First-principles data

We ran GGA-PBEsol on ordered Si0.5Ge0.5 (space group P3m1) and found that its lowest optical phonon frequency at Γ (imaginary shown as negative) is 69.42 1/cm, its average linear thermal expansion coefficient at 300 K is 4.004 ×10⁻⁶ K⁻¹, its in-plane (⊥ c) coefficient of linear thermal expansion at 300 K is 3.877 ×10⁻⁶ K⁻¹, its c-axis coefficient of thermal expansion (CTE) at 300 K is 4.257 ×10⁻⁶ K⁻¹, its Grüneisen parameter at 300 K is 0.578 and its constant-pressure heat capacity at 300 K is 21.59 J/(mol K). When NaPb (space group P4/mmm) is calculated with GGA-PBEsol, the lowest optical phonon frequency at Γ (imaginary shown as negative) is 107.1 1/cm, the average linear thermal expansion coefficient at 300 K is 31.35 ×10⁻⁶ K⁻¹, the Grüneisen parameter at 300 K is 1.712, the constant-pressure heat capacity at 300 K is 51.84 J/(mol K) and the 298.15 K entropy is 99.54 J/(mol K). Measurements on NaPb (I41/acd) find a standard entropy of 23.6 cal/(mol K) (298 K). We ran GGA-PBEsol on dhcp lanthanum (La) and found that its lowest optical phonon frequency at Γ (imaginary shown as negative) is 32.27 1/cm, its c-axis coefficient of thermal expansion (CTE) at 300 K is 18.54 ×10⁻⁶ K⁻¹, its Grüneisen parameter at 300 K is 0.226, its constant-pressure heat capacity at 300 K is 25.84 J/(mol K) and its 298.15 K entropy is 57.99 J/(mol K). When it is measured, the linear thermal expansion coefficient is 15 10⁻⁶/K (along c, 293 K), the Grüneisen parameter is 1 (approximate), the heat capacity is 27.1 J/(mol K) (hexagonal close packed, 298 K) and the standard entropy is 56.9 J/(mol K) (298.15 K, evaluated compilation). When L21 ScPd2Ga is calculated with GGA-PBEsol, the lowest optical phonon frequency at Γ (imaginary shown as negative) is 98.18 1/cm, the average linear thermal expansion coefficient at 300 K is 14.84 ×10⁻⁶ K⁻¹, the Grüneisen parameter at 300 K is 2.532, the constant-pressure heat capacity at 300 K is 100.16 J/(mol K) and the 298.15 K entropy is 155.56 J/(mol K). We ran GGA-PBEsol on B3AlP4 (space group P3m1) and found that its lowest optical phonon frequency at Γ (imaginary shown as negative) is 93.67 1/cm, its average linear thermal expansion coefficient at 300 K is 0.793 ×10⁻⁶ K⁻¹, its Grüneisen parameter at 300 K is 0.141, its constant-pressure heat capacity at 300 K is 135.52 J/(mol K) and its 298.15 K entropy is 121.52 J/(mol K). When Li2RhAl (space group F-43m) is calculated with PET-OMAD-S (machine-learned potential), the lowest optical phonon frequency at Γ (imaginary shown as negative) is 234.5 1/cm, the average linear thermal expansion coefficient at 300 K is 13.60 ×10⁻⁶ K⁻¹, the Grüneisen parameter at 300 K is 1.290, the constant-pressure heat capacity at 300 K is 85.44 J/(mol K) and the 298.15 K entropy is 91.92 J/(mol K). When Heusler ScAu2Al is calculated with PET-OMAD-S (machine-learned potential), the lowest optical phonon frequency at Γ (imaginary shown as negative) is 67.68 1/cm, the average linear thermal expansion coefficient at 300 K is 17.24 ×10⁻⁶ K⁻¹, the Grüneisen parameter at 300 K is 2.664, the constant-pressure heat capacity at 300 K is 99.16 J/(mol K) and the 298.15 K entropy is 174.48 J/(mol K). We ran PET-OMAD-S (machine-learned potential) on Ti3Sb (space group Pm-3n) and found that its lowest optical phonon frequency at Γ (imaginary shown as negative) is 93.30 1/cm, its average linear thermal expansion coefficient at 300 K is 11.63 ×10⁻⁶ K⁻¹, its Grüneisen parameter at 300 K is 1.689, its constant-pressure heat capacity at 300 K is 95.84 J/(mol K) and its 298.15 K entropy is 129.40 J/(mol K). When InBN2 (space group P-4m2) is calculated with GGA-PBEsol, the lowest optical phonon frequency at Γ (imaginary shown as negative) is 242.7 1/cm, the average linear thermal expansion coefficient at 300 K is 5.589 ×10⁻⁶ K⁻¹, the in-plane (⊥ c) coefficient of linear thermal expansion at 300 K is 7.289 ×10⁻⁶ K⁻¹, the c-axis coefficient of thermal expansion (CTE) at 300 K is 2.189 ×10⁻⁶ K⁻¹, the Grüneisen parameter at 300 K is 1.352 and the constant-pressure heat capacity at 300 K is 64.88 J/(mol K). We ran PET-OMAD-S (machine-learned potential) on hcp magnesium (Mg) (space group P6_3/mmc) and found that its lowest optical phonon frequency at Γ (imaginary shown as negative) is 127.1 1/cm, its average linear thermal expansion coefficient at 300 K is 27.09 ×10⁻⁶ K⁻¹, its in-plane (⊥ c) coefficient of linear thermal expansion at 300 K is 27.73 ×10⁻⁶ K⁻¹, its c-axis coefficient of thermal expansion (CTE) at 300 K is 25.81 ×10⁻⁶ K⁻¹, its Grüneisen parameter at 300 K is 1.657 and its constant-pressure heat capacity at 300 K is 24.44 J/(mol K). Measurements on it find a linear thermal expansion coefficient of 26 10⁻⁶/K (hcp, 273 to 373 K), a linear thermal expansion coefficient of 25 10⁻⁶/K (single crystal, in the basal plane), a linear thermal expansion coefficient of 26 10⁻⁶/K (along c, 293 K), a Grüneisen parameter of 1.46 (293 K) and a heat capacity of 24.9 J/(mol K) (293 to 324 K, mean over temperature range). When KYS2 (space group R-3m) is calculated with GGA-PBEsol, the lowest optical phonon frequency at Γ (imaginary shown as negative) is 106.7 1/cm, the average linear thermal expansion coefficient at 300 K is 14.96 ×10⁻⁶ K⁻¹, the in-plane (⊥ c) coefficient of linear thermal expansion at 300 K is 11.81 ×10⁻⁶ K⁻¹, the c-axis coefficient of thermal expansion (CTE) at 300 K is 21.25 ×10⁻⁶ K⁻¹, the Grüneisen parameter at 300 K is 1.357 and the constant-pressure heat capacity at 300 K is 95.08 J/(mol K). When D022 niobium trialuminide (NbAl3) is calculated with PET-OMAD-S (machine-learned potential), the lowest optical phonon frequency at Γ (imaginary shown as negative) is 176.9 1/cm, the average linear thermal expansion coefficient at 300 K is 15.24 ×10⁻⁶ K⁻¹, the in-plane (⊥ c) coefficient of linear thermal expansion at 300 K is 13.31 ×10⁻⁶ K⁻¹, the c-axis coefficient of thermal expansion (CTE) at 300 K is 19.09 ×10⁻⁶ K⁻¹, the Grüneisen parameter at 300 K is 2.231 and the constant-pressure heat capacity at 300 K is 91.12 J/(mol K). We ran GGA-PBEsol on D022 TaAl3 (space group I4/mmm) and found that its lowest optical phonon frequency at Γ (imaginary shown as negative) is 162.7 1/cm, its average linear thermal expansion coefficient at 300 K is 8.770 ×10⁻⁶ K⁻¹, its in-plane (⊥ c) coefficient of linear thermal expansion at 300 K is 8.380 ×10⁻⁶ K⁻¹, its c-axis coefficient of thermal expansion (CTE) at 300 K is 9.550 ×10⁻⁶ K⁻¹, its Grüneisen parameter at 300 K is 1.560 and its constant-pressure heat capacity at 300 K is 89.28 J/(mol K). In the lab, it shows a linear thermal expansion coefficient of 11.7 10⁻⁶/K. We ran PET-OMAD-S (machine-learned potential) on LiMgPdSn (space group F-43m) and found that its lowest optical phonon frequency at Γ (imaginary shown as negative) is 128.6 1/cm, its average linear thermal expansion coefficient at 300 K is 18.28 ×10⁻⁶ K⁻¹, its Grüneisen parameter at 300 K is 1.849, its constant-pressure heat capacity at 300 K is 94.36 J/(mol K) and its 298.15 K entropy is 129.12 J/(mol K). We ran GGA-PBEsol on beryllium (Be) (space group P6_3/mmc) and found that its lowest optical phonon frequency at Γ (imaginary shown as negative) is 471.0 1/cm, its average linear thermal expansion coefficient at 300 K is 10.07 ×10⁻⁶ K⁻¹, its in-plane (⊥ c) coefficient of linear thermal expansion at 300 K is 11.39 ×10⁻⁶ K⁻¹, its c-axis coefficient of thermal expansion (CTE) at 300 K is 7.437 ×10⁻⁶ K⁻¹, its Grüneisen parameter at 300 K is 1.137 and its constant-pressure heat capacity at 300 K is 15.71 J/(mol K). As measured, it has a linear thermal expansion coefficient of 12 10⁻⁶/K (hexagonal), a linear thermal expansion coefficient of 12 10⁻⁶/K (α, hcp, in the basal plane, 293 K), a linear thermal expansion coefficient of 11 10⁻⁶/K (A3, single crystal, along c), a Grüneisen parameter of 1.2 and a heat capacity of 16.9 J/(mol K) (298 K). We ran GGA-PBEsol on hcp scandium (Sc) and found that its lowest optical phonon frequency at Γ (imaginary shown as negative) is 135.7 1/cm, its average linear thermal expansion coefficient at 300 K is 8.959 ×10⁻⁶ K⁻¹, its Grüneisen parameter at 300 K is 0.880, its constant-pressure heat capacity at 300 K is 25.10 J/(mol K) and its 298.15 K entropy is 34.01 J/(mol K). When it is measured, the linear thermal expansion coefficient is 10.2 10⁻⁶/K (α, polycrystal, 298 K), the Grüneisen parameter is 1.17, the heat capacity is 25.6 J/(mol K) (hcp) and the standard entropy is 8.28 cal/(mol K) (α, 298 K). We ran GGA-PBEsol on LiTlGe (space group F-43m) and found that its lowest optical phonon frequency at Γ (imaginary shown as negative) is 146.0 1/cm, its average linear thermal expansion coefficient at 300 K is 20.38 ×10⁻⁶ K⁻¹, its Grüneisen parameter at 300 K is 1.393, its constant-pressure heat capacity at 300 K is 73.23 J/(mol K) and its 298.15 K entropy is 117.45 J/(mol K). We ran PET-OMAD-S (machine-learned potential) on YTaS4 (space group P2/c) and found that its lowest optical phonon frequency at Γ (imaginary shown as negative) is 76.32 1/cm, its average linear thermal expansion coefficient at 300 K is 8.836 ×10⁻⁶ K⁻¹, its Grüneisen parameter at 300 K is 1.134, its constant-pressure heat capacity at 300 K is 136.98 J/(mol K) and its 298.15 K entropy is 181.44 J/(mol K). When TaRuCo2 (space group P4/mmm) is calculated with PET-OMAD-S (machine-learned potential), the lowest optical phonon frequency at Γ (imaginary shown as negative) is 146.2 1/cm, the average linear thermal expansion coefficient at 300 K is 5.297 ×10⁻⁶ K⁻¹, the Grüneisen parameter at 300 K is 1.301, the constant-pressure heat capacity at 300 K is 93.56 J/(mol K) and the 298.15 K entropy is 118.40 J/(mol K). We ran GGA-PBEsol on half-Heusler MgNiBi (space group F-43m) and found that its lowest optical phonon frequency at Γ (imaginary shown as negative) is 157.2 1/cm, its average linear thermal expansion coefficient at 300 K is 14.93 ×10⁻⁶ K⁻¹, its Grüneisen parameter at 300 K is 1.688, its constant-pressure heat capacity at 300 K is 73.65 J/(mol K) and its 298.15 K entropy is 108.15 J/(mol K). We ran PET-OMAD-S (machine-learned potential) on Ga2AlP3 (space group I-4m2) and found that its lowest optical phonon frequency at Γ (imaginary shown as negative) is 91.37 1/cm, its average linear thermal expansion coefficient at 300 K is 4.161 ×10⁻⁶ K⁻¹, its Grüneisen parameter at 300 K is 0.563, its constant-pressure heat capacity at 300 K is 129.54 J/(mol K) and its 298.15 K entropy is 151.74 J/(mol K). We ran GGA-PBEsol on defect chalcopyrite HgGa2S4 (space group I-4) and found that its lowest optical phonon frequency at Γ (imaginary shown as negative) is 59.34 1/cm, its average linear thermal expansion coefficient at 300 K is 8.716 ×10⁻⁶ K⁻¹, its Grüneisen parameter at 300 K is 0.636, its constant-pressure heat capacity at 300 K is 158.69 J/(mol K) and its 298.15 K entropy is 225.40 J/(mol K). When A15 Ta3Sb is calculated with PET-OMAD-S (machine-learned potential), the lowest optical phonon frequency at Γ (imaginary shown as negative) is 90.32 1/cm, the average linear thermal expansion coefficient at 300 K is 7.798 ×10⁻⁶ K⁻¹, the Grüneisen parameter at 300 K is 1.983, the constant-pressure heat capacity at 300 K is 97.28 J/(mol K) and the 298.15 K entropy is 148.60 J/(mol K). When nickel diselenide (NiSe2) (space group Pa-3) is calculated with GGA-PBEsol, the lowest optical phonon frequency at Γ (imaginary shown as negative) is 96.57 1/cm, the average linear thermal expansion coefficient at 300 K is 12.22 ×10⁻⁶ K⁻¹, the Grüneisen parameter at 300 K is 1.681, the constant-pressure heat capacity at 300 K is 73.65 J/(mol K) and the 298.15 K entropy is 101.79 J/(mol K). In the lab, it shows a heat capacity of 74.5 J/(mol K) (298.15 K) and a standard entropy of 24.74 cal/(mol K) (298 K). When fcc scandium dihydride (ScH2) is calculated with PET-OMAD-S (machine-learned potential), the lowest optical phonon frequency at Γ (imaginary shown as negative) is 1045 1/cm, the average linear thermal expansion coefficient at 300 K is 7.251 ×10⁻⁶ K⁻¹, the Grüneisen parameter at 300 K is 1.097, the constant-pressure heat capacity at 300 K is 30.30 J/(mol K) and the 298.15 K entropy is 28.017 J/(mol K). When hexagonal close-packed rhenium (Re) (P = 4 GPa) is calculated with PET-OMAD-S (machine-learned potential), the lowest optical phonon frequency at Γ (imaginary shown as negative) is 116.5 1/cm, the average linear thermal expansion coefficient at 300 K is 8.178 ×10⁻⁶ K⁻¹, the in-plane (⊥ c) coefficient of linear thermal expansion at 300 K is 5.919 ×10⁻⁶ K⁻¹, the c-axis coefficient of thermal expansion (CTE) at 300 K is 12.70 ×10⁻⁶ K⁻¹, the Grüneisen parameter at 300 K is 3.032 and the constant-pressure heat capacity at 300 K is 24.58 J/(mol K). When Re (P63/mmc) at ambient pressure is measured, the linear thermal expansion coefficient is 6.2 10⁻⁶/K (polycrystal, 298 K, CRC Handbook value), the linear thermal expansion coefficient is 6.25 10⁻⁶/K (along c, 293 to 1200 K), the Grüneisen parameter is 2.44 and the heat capacity is 25.5 J/(mol K) (293 to 373 K). When Re (hcp (A3), P63/mmc) at ambient pressure is measured, the linear thermal expansion coefficient is 6.7 10⁻⁶/K (in the basal plane, 293 to 773 K). We ran PET-OMAD-S (machine-learned potential) on D022 NbNi3 and found that its lowest optical phonon frequency at Γ (imaginary shown as negative) is 182.1 1/cm, its average linear thermal expansion coefficient at 300 K is 10.58 ×10⁻⁶ K⁻¹, its in-plane (⊥ c) coefficient of linear thermal expansion at 300 K is 7.263 ×10⁻⁶ K⁻¹, its c-axis coefficient of thermal expansion (CTE) at 300 K is 17.20 ×10⁻⁶ K⁻¹, its Grüneisen parameter at 300 K is 2.076 and its constant-pressure heat capacity at 300 K is 94.52 J/(mol K). We ran PET-OMAD-S (machine-learned potential) on CaRh2Ge2 (space group I4/mmm) and found that its lowest optical phonon frequency at Γ (imaginary shown as negative) is 138.4 1/cm, its average linear thermal expansion coefficient at 300 K is 10.72 ×10⁻⁶ K⁻¹, its Grüneisen parameter at 300 K is 1.581, its constant-pressure heat capacity at 300 K is 118.75 J/(mol K) and its 298.15 K entropy is 161.05 J/(mol K). When ScInN2 (space group R3m) is calculated with GGA-PBEsol, the lowest optical phonon frequency at Γ (imaginary shown as negative) is 106.3 1/cm, the mean clamped-ion dielectric constant is 7.121, the average linear thermal expansion coefficient at 300 K is 3.571 ×10⁻⁶ K⁻¹, the Grüneisen parameter at 300 K is 0.707, the constant-pressure heat capacity at 300 K is 76.72 J/(mol K) and the 298.15 K entropy is 78.56 J/(mol K). When alpha′-Ag3In (space group Pm-3m) is calculated with PET-OMAD-S (machine-learned potential), the lowest optical phonon frequency at Γ (imaginary shown as negative) is 89.86 1/cm, the average linear thermal expansion coefficient at 300 K is 15.85 ×10⁻⁶ K⁻¹, the Grüneisen parameter at 300 K is 1.954, the constant-pressure heat capacity at 300 K is 100.48 J/(mol K) and the 298.15 K entropy is 182.20 J/(mol K). In experiments on Ag3In (alloy, P63/mmc), the linear thermal expansion coefficient is 18.63 10⁻⁶/K (343 to 523 K, thermomechanical analysis). When barium hexaboride (BaB6) (space group Pm-3m) is calculated with GGA-PBEsol, the lowest optical phonon frequency at Γ (imaginary shown as negative) is 188.7 1/cm, the average linear thermal expansion coefficient at 300 K is 4.537 ×10⁻⁶ K⁻¹, the Grüneisen parameter at 300 K is 0.997, the constant-pressure heat capacity at 300 K is 96.46 J/(mol K) and the 298.15 K entropy is 80.01 J/(mol K). Experimentally, BaB6 (Pm-3m) has a linear thermal expansion coefficient of 6.5 10⁻⁶/K and a standard entropy of 24.52 cal/(mol K) (298 K). When TiRuIrAl (space group F-43m) is calculated with GGA-PBEsol, the lowest optical phonon frequency at Γ (imaginary shown as negative) is 215.7 1/cm, the average linear thermal expansion coefficient at 300 K is 6.392 ×10⁻⁶ K⁻¹, the Grüneisen parameter at 300 K is 1.766, the constant-pressure heat capacity at 300 K is 89.96 J/(mol K) and the 298.15 K entropy is 101.24 J/(mol K).